compound & space group & functional & volume [Å³ per atom] & measured \\
\hline
Tl$_2$U$_3$SbO$_{12}$ & C2/m & r2SCAN+U & 18.7 & - \\
MnPd$_2$Ga & Fm$\bar{3}$m & r2SCAN+rVV10 & 14.4 & - \\
β-cerium disulfide & - & r2SCAN & 22.5 & volume = 22.42 Å³/atom (diffraction) \\
K3SrSi8 & P-3m1 & r2SCAN & 24.8 & - \\